We ran PBEsol on orthorhombic Pb₃Mg₂S₄Se (Imm2, orthorhombic) and found that its formation enthalpy is -0.67 eV/atom. When Zr3AuN (Pm-3m) is calculated with r2SCAN, the formation enthalpy is -1.07 eV/atom. When La3RhSn5 (P-62m) is calculated with r2SCAN, the formation enthalpy is -0.77 eV/atom. When Li2FeCl4 (Cmmm) is calculated with r2SCAN+U, the formation enthalpy is -1.70 eV/atom. We ran vdW-DF3-opt2 on orthorhombic InBr (indium(I) bromide) (Cmcm, orthorhombic) and found that its formation enthalpy is -0.70 eV/atom. As measured, it has a formation enthalpy of -41.9 kcal/mol, or -0.908 eV/atom (298 K). We ran r2SCAN on monoclinic Sc₅YAs₆ (C2/m, monoclinic) and found that its formation enthalpy is -1.61 eV/atom. When sillenite bismuth silicon oxide is calculated with r2SCANh, the formation enthalpy is -1.43 eV/atom. When NaCa5Ni4O12 (C2) is calculated with r2SCAN+U, the formation enthalpy is -2.08 eV/atom. When trigonal WTaCSe₂ (P3m1, trigonal) is calculated with rev-vdW-DF2, the formation enthalpy is -0.56 eV/atom. We ran r2SCAN+rVV10 on trigonal LiGeSbF₆ (P3, trigonal) and found that its formation enthalpy is -2.56 eV/atom. When AlGa3Se8 (P1) is calculated with HSE06+D3(BJ), the formation enthalpy is -0.55 eV/atom. We ran r2SCAN on orthorhombic GaZnAsS (Pmm2, orthorhombic) and found that its formation enthalpy is -0.69 eV/atom. We ran LDA on TiHf3Mo2C3 (P3m1) (remark: doubtful: it includes the strain energy of another functional's geometry) and found that its formation enthalpy is -0.53 eV/atom. When Sn2PbGeSe8 (P2/m) is calculated with LDA (remark: doubtful: it includes the strain energy of another functional's geometry), the formation enthalpy is -0.15 eV/atom. When tetragonal C₁₆H₄₀Br₆Mg₄O₅ (I-4, tetragonal) is calculated with r2SCAN+rVV10, the formation enthalpy is -0.54 eV/atom. We ran r2SCAN+D3(BJ)-ATM on tetragonal Al₂ZnPtCa (I4mm, tetragonal) and found that its formation enthalpy is -0.71 eV/atom. When juangodoyite Na2Cu(CO3)2 (P21/c) is calculated with r2SCAN+U, the formation enthalpy is -1.67 eV/atom. When triclinic SrGeO₃ (strontium germanate) (P-1, triclinic) is calculated with HSE06, the formation enthalpy is -2.37 eV/atom. We ran HSE06 on Sr3Ag2O5 (I-4m2) and found that its formation enthalpy is -1.59 eV/atom. When LaCu2 (P6/mmm) is calculated with vdW-DF-cx, the formation enthalpy is -0.20 eV/atom. When InGaAlP3 (P63mc) is calculated with HSE06 (remark: doubtful: it includes the strain energy of another functional's geometry), the formation enthalpy is -0.49 eV/atom. When orthorhombic HfPdKF₇ (Pnna, orthorhombic) is calculated with r2SCAN, the formation enthalpy is -3.11 eV/atom. When monoclinic MnAs₂O₇ (P2₁, monoclinic) is calculated with r2SCAN+U, the formation enthalpy is -1.47 eV/atom. When alpha-uranium disilicide is calculated with optB86b-vdW (remark: doubtful: it includes the strain energy of another functional's geometry), the formation enthalpy is -0.27 eV/atom. When it is measured, the formation enthalpy is -131 kJ/mol (direct-reaction calorimetry).